Experimental results

By experiment, one obtains for C6H7O4Br (P21, Z = 2, 173 K, diffraction) a cell volume V of 389 Å³.

By experiment, one obtains for ZnCu (Pm-3m, Z = 1) a cell volume V of 26 Å³.

By experiment, one obtains for Al (fcc, Fm-3m, 4 atoms per cell, powder XRD) a cell volume V of 66 Å³.

Measurements on TiO (fcc, Fm-3m, 8 atoms per cell, decreases with increasing oxygen content) yield a cell volume V of 73 Å³.

Measurements on SnSb2Te4 (R-3m, hexagonal axes, 21 atoms per cell, diffraction) yield a cell volume V of 671 Å³.

By experiment, one obtains for YAl2 (MgCu2 type (C15), Fd-3m, 24 atoms per cell) a cell volume V of 486 Å³.

By experiment, one obtains for CoPH6NO5 (Pmn21, 28 atoms per cell, 293 K, diffraction) a cell volume V of 236 Å³.

By experiment, one obtains for SrVO3 (perovskite, Pm-3m, 5 atoms per cell, powder diffraction) a cell volume V of 57 Å³.